DFT results

- GaAl7P2As6 (Pm, #6): DFT-HSE06 mean atomic volume 22.2 Å^3/atom
- Hf7Fe6Ge6H8 (I4/mmm, #139): DFT-r2SCAN mean atomic volume 12.0 Å^3/atom
- Ra2UO2(PO4)2 (C2/m, #12): DFT-r2SCAN mean atomic volume 16.6 Å^3/atom
- LaRh2GaAs (P4/nmm, #129): DFT-r2SCAN mean atomic volume 18.5 Å^3/atom
- Zn4Se3S (P-43m, #215): DFT-r2SCAN mean atomic volume 21.9 Å^3/atom
- MgIn2Te4 (I422), at 4 GPa: DFT-r2SCAN mean atomic volume 29.7 Å^3/atom
- Li2HfF6 (P-31m): DFT-r2SCAN mean atomic volume 10.9 Å^3/atom; vs experiment: volume = 11.06 Å³/atom (293 K, diffraction)
- Lu2MoN4 (Pnma), no spin: DFT-r2SCAN mean atomic volume 14.4 Å^3/atom